Measured properties

[measured] AgC6N5H4 (P-1, 32 atoms per cell, 298 K, diffraction): cell volume V = 352.6 Å³
[measured] CsTi2Cl7 (P2/c, 20 atoms per cell, diffraction): cell volume V = 523.1 Å³
[measured] NdCrS3 (Pnma, Z = 4): cell volume V = 378.6 Å³
[measured] Co (β, fcc, Fm-3m, 4 atoms per cell, 298 K): cell volume V = 44.51 Å³